Simulation summary

SrK2SiS3Se (space group P1)
functional: PBEsol
static dielectric constant: 9.3

RbCO2N4 (space group C2/c)
functional: r2SCAN
static dielectric constant: 6.5

InO4Ta (space group C2/m), -0.75% uniaxial strain along [010]
functional: PBEsol
static dielectric constant: 14.3

Cu2Se2SiTe2Zn (space group Fmm2)
functional: r2SCAN
static dielectric constant: 12.3

ordered Ba0.5Sr0.5MoO4 (space group I-4m2)
functional: r2SCAN
static dielectric constant: 7.3
observed: Ba0.5Sr0.5MoO4 (alloy, I41/a): static permittivity 10.58 (95% dense, 295 K, dielectric measurement at 5 MHz)

GeO8Zr3 (space group Pmmm)
functional: r2SCAN
static dielectric constant: 34.2

α-quartz GeO2 (space group P3121), +1.6% uniaxial strain along [1-100]
functional: r2SCAN
static dielectric constant: 5.9
observed: unstrained GeO2 (phase not stated): static permittivity 7.44 (in the basal plane, 298 K, infrared)

In2Mg2S5 (space group P-3m1)
functional: r2SCAN and r2SCAN+rVV10
static dielectric constant: 11.1

HfZrGe2O8 (space group Cmmm)
functional: PBEsol
static dielectric constant: 23.1

F6HgPd (space group R-3)
functional: PBEsol
static dielectric constant: 7.7

IrLi4O5 (space group P-1)
functional: PBEsol+U
static dielectric constant: 21.4

CeCuS2 (space group P21/c)
functional: r2SCAN and PBEsol+U
static dielectric constant: 21.0

I3IrTe6 (space group R-3c)
functional: r2SCAN and r2SCAN+rVV10
static dielectric constant: 24.5

In2O3 (space group C2/m)
functional: PBEsol
remark: doubtful
static dielectric constant: 17.4

FH2K3 (space group Immm)
functional: r2SCAN
static dielectric constant: 6.6

AlC2LiN4 (space group Pbcn)
functional: r2SCAN
static dielectric constant: 9.9

Be2N3P (space group Cmc21)
functional: r2SCAN
static dielectric constant: 8.7

BaI2 (space group P-62m)
functional: r2SCAN and r2SCAN+rVV10
static dielectric constant: 11.2

chalcopyrite AlCuTe2
functional: HSEsol
static dielectric constant: 9.3

MnO6Si2Zn (space group C2/c)
functional: r2SCAN, with HSE06's ε∞
static dielectric constant: 7.6

CdGaInSe2Te2 (space group C2), +2.4% uniaxial strain along [001]
functional: r2SCAN
static dielectric constant: 10.8

GeO5Y2 (space group C2/c)
functional: r2SCAN
static dielectric constant: 11.6

wurtzite ZnTe (space group P63mc), +2.4% biaxial strain in the (10-10) plane
functional: PBEsol
remark: doubtful
static dielectric constant: 11.6
observed: unstrained ZnTe (sphalerite, F-43m): static permittivity 9.67

NiO6Pt2Zn (space group Cmmm)
functional: r2SCAN+U
static dielectric constant: 12.4

Li2O3Sn (space group C2/c)
functional: r2SCAN
static dielectric constant: 7.1

CdIn2SiAs4 (space group I-42m)
functional: r2SCAN and r2SCAN+rVV10
static dielectric constant: 14.8

CaF6Ge (space group R-3)
functional: PBEsol
static dielectric constant: 5.1

S6SrTa2 (space group P-31m)
functional: r2SCAN
static dielectric constant: 52.6

titanite-type CaSi2O5 (space group C2/c)
functional: r2SCAN
static dielectric constant: 9.8

ramsdellite O2Ti (space group Pnma), +2.4% biaxial strain in the (100) plane
functional: PBEsol
static dielectric constant: 159.1
observed: unstrained O2Ti (phase not stated): static permittivity 85 (at 1 MHz)

ClCsO3 (space group R3m)
functional: r2SCAN
static dielectric constant: 5.3

B2BeCaO5 (space group P21/c)
functional: r2SCAN
static dielectric constant: 9.4